* Ca<sub>2</sub>ZnBiN in P4/mmm, at 300 K: r²SCAN (remark: metallic, and in good metals electrons carry most of the heat; the lattice part leaves out scattering by electrons, so may be too high) lattice thermal conductivity κ<sub>L</sub> 4.2 W/(m·K), isotope-pure lattice thermal conductivity (LTC) 4.3 W/(m·K), lattice thermal conductivity including grain-boundary scattering (100 nm grains) 3.2 W/(m·K), lattice thermal diffusivity (D<sub>lat</sub>) 2.3 mm²/s, C<sub>V</sub> 1.85 MJ/(m³ K), heat-capacity-weighted anharmonic linewidth (% of frequency) 2.7
* MgP<sub>2</sub> in Pna2<sub>1</sub>, at 600 K: r²SCAN lattice thermal conductivity κ<sub>L</sub> 5.6 W/(m·K), isotope-pure lattice thermal conductivity (LTC) 5.6 W/(m·K), lattice thermal conductivity including grain-boundary scattering (100 nm grains) 3.4 W/(m·K), lattice thermal diffusivity (D<sub>lat</sub>) 3.3 mm²/s, C<sub>V</sub> 1.72 MJ/(m³ K), heat-capacity-weighted anharmonic linewidth (% of frequency) 2.4
* AuPS<sub>2</sub> in Pm, at 600 K: r2SCAN+rVV10 lattice thermal conductivity (κ<sub>l</sub>) along [100] 4.8 W/(m·K), lattice thermal conductivity κ<sub>l</sub> in the b direction 7.8 W/(m·K), κ<sub>lat</sub> (c axis) 1.5 W/(m·K)
* InOBr in Pmmn, at 300 K: r2SCAN+rVV10 lattice thermal conductivity (κ<sub>l</sub>) along [100] 7.3 W/(m·K), lattice thermal conductivity κ<sub>l</sub> in the b direction 7.0 W/(m·K), κ<sub>lat</sub> (c axis) 0.67 W/(m·K)
* Y3Mg2VS8 in R-3m, at 300 K: r²SCAN lattice thermal conductivity (κ<sub>l</sub>) along [100] 5.6 W/(m·K), lattice thermal conductivity κ<sub>l</sub> in the b direction 5.6 W/(m·K), κ<sub>lat</sub> (c axis) 5.2 W/(m·K)
* MnCO3 in P2/c, for T = 300 K: r2SCAN+U lattice thermal conductivity (κ<sub>l</sub>) along [100] 4.3 W/(m·K), lattice thermal conductivity κ<sub>l</sub> in the b direction 3.9 W/(m·K), κ<sub>lat</sub> (c axis) 4.0 W/(m·K) [expt.: MnCO3 (R-3c): thermal conductivity = 3.85 W/(m K) (polycrystal, 97% dense, 304 K, measured on a machined disk)]
* VSF<sub>3</sub> in P2<sub>1</sub>/c, at 300 K: r2SCAN+U lattice thermal conductivity (κ<sub>l</sub>) along [100] 1.3 W/(m·K), lattice thermal conductivity κ<sub>l</sub> in the b direction 2.0 W/(m·K), κ<sub>lat</sub> (c axis) 1.9 W/(m·K)
* Sr<sub>2</sub>SnO<sub>4</sub> in Pbam, at 300 K: r²SCAN lattice thermal conductivity (κ<sub>l</sub>) along [100] 6.8 W/(m·K), lattice thermal conductivity κ<sub>l</sub> in the b direction 8.2 W/(m·K), κ<sub>lat</sub> (c axis) 12 W/(m·K)
* La<sub>6</sub>RhO<sub>12</sub> in R-3, at 600 K: r²SCAN lattice thermal conductivity (κ<sub>l</sub>) along [100] 1.9 W/(m·K), lattice thermal conductivity κ<sub>l</sub> in the b direction 1.9 W/(m·K), κ<sub>lat</sub> (c axis) 2.3 W/(m·K)
* Sr<sub>5</sub>CaS<sub>6</sub> in C2/m, at 300 K: r2SCAN+rVV10 lattice thermal conductivity κ<sub>L</sub> 7.6 W/(m·K), isotope-pure lattice thermal conductivity (LTC) 7.7 W/(m·K), lattice thermal conductivity including grain-boundary scattering (100 nm grains) 4.2 W/(m·K), lattice thermal diffusivity (D<sub>lat</sub>) 5.2 mm²/s, C<sub>V</sub> 1.47 MJ/(m³ K), heat-capacity-weighted anharmonic linewidth (% of frequency) 1.0
* PbMgF<sub>6</sub> in R-3, at 600 K: r²SCAN lattice thermal conductivity (κ<sub>l</sub>) along [100] 2.2 W/(m·K), lattice thermal conductivity κ<sub>l</sub> in the b direction 2.2 W/(m·K), κ<sub>lat</sub> (c axis) 3.0 W/(m·K)
* CaAl2As2 in R-3m, at 600 K: r²SCAN lattice thermal conductivity (κ<sub>l</sub>) along [100] 6.7 W/(m·K), lattice thermal conductivity κ<sub>l</sub> in the b direction 6.7 W/(m·K), κ<sub>lat</sub> (c axis) 5.8 W/(m·K)